Task: estimate the r2SCAN+rVV10 result for KTh2Te6 in Amm2.
Answer: total magnetic moment per atom 0.0 μB/atom

Task: estimate the HSE06 result for β-zinc oxalate.
Answer: computed direct gap Eg^dir 5.23 eV and crystal density 3.34 g/cm3

Task: estimate the r²SCAN result for CaB2C6 in P6/mmm, no. 191.
Answer: formation energy -0.2 eV/atom

Q: What does r2SCANh give for BaSr2MgGe2O8 in P-3m1, no. 164 (-3% biaxial strain in the (0001) plane)?
A: The computed minimum direct energy gap is 5.451 eV.

Q: What does HSE06 give for ordered Cs0.75Rb0.25Si in Cc, no. 9?
A: The computed direct gap Eg^dir is 2.08 eV.

Task: estimate the r2SCAN+U result for Sr2MnFeO6 in Cc.
Answer: formation energy -2.4 eV/atom

Task: estimate the r2SCAN+rVV10 result for CaMn2AsP in P21/m, no. 11.
Answer: conduction-band effective mass 1.12 m_e

Q: What does the RPA on formation and cohesion (on PBEsol's orbitals) give for intermetallic BaHg2Sn2 in P4/nmm, no. 129 (remark: from white Sn)?
A: The E_f (RPA) is -0.47 eV/atom.

Q: What does r²SCAN give for erbium palladium boride (ErPdB4) in Pmma, no. 51 (remark: 4f moments left out)?
A: The total magnetic moment per atom is 0.0 μB/atom.

Task: estimate the r²SCAN result for uranium hafnium zirconium nitride (UHf2ZrN4) in P-6m2, no. 187.
Answer: largest atomic magnetic moment 1.76 μB, spontaneous magnetization 0.28 T, magnitude of the spin polarisation of the Fermi-level density of states 55 % and magnetic energy difference ΔE = E_other − EFM (lowest-energy other order) 10.5 meV per magnetic atom

Q: What does PBE give for TmTl in Pm-3m?
A: The crystal density is 11.65 g/cm3, the energy above the lowest-energy combination of other phases is -1 meV/atom and the DOS at EF is 0.83 per eV per atom.

Q: What does derived from perturbation theory for the dielectric response (r2SCAN) give for ScBiPo3 in C2/m?
A: The highest principal index of refraction is 4.75 and the mean Born dynamical charge on Bi is 5.22 e.

Task: estimate the MACE-MPA-0 (machine-learned potential) result for SbMoN in P4/nmm, no. 129.
Answer: lowest Γ-point phonon frequency excluding acoustic modes (imaginary reported as negative) -149.5 1/cm

Task: estimate the PBEsol result for shandite-type Ni3Sn2S2 (+1.5% biaxial strain in the (0001) plane, other dimensions held).
Answer: ρph(300 K) in the ab plane 42.81 micro-ohm cm, phonon-limited resistivity along the c axis at 300 K 94.47 micro-ohm cm, electron-phonon coupling parameter 0.430 and mean free path of electrons at 300 K 5.602 nm
When unstrained Ni3Sn2S2 (R-3m) is measured, the resistivity is 40 μΩ cm (polycrystal, 98% dense, 300 K, Linseis LSR3-800).

Task: estimate the r2SCAN+rVV10 result for LaBiO2Te in Pnma, no. 62.
Answer: total magnetic moment per atom 0.0 μB/atom

Task: estimate the PBEsol result for scandium gold oxide (ScAuO2) in P63/mmc, no. 194.
Answer: c33 385.9 GPa, c44 18.62 GPa, VRH Poisson's ratio 0.368, isotropic aggregate VP 4.989 km/s, aggregate shear-wave velocity VS 2.281 km/s and Debye temperature ΘD from the average sound velocity 320.8 K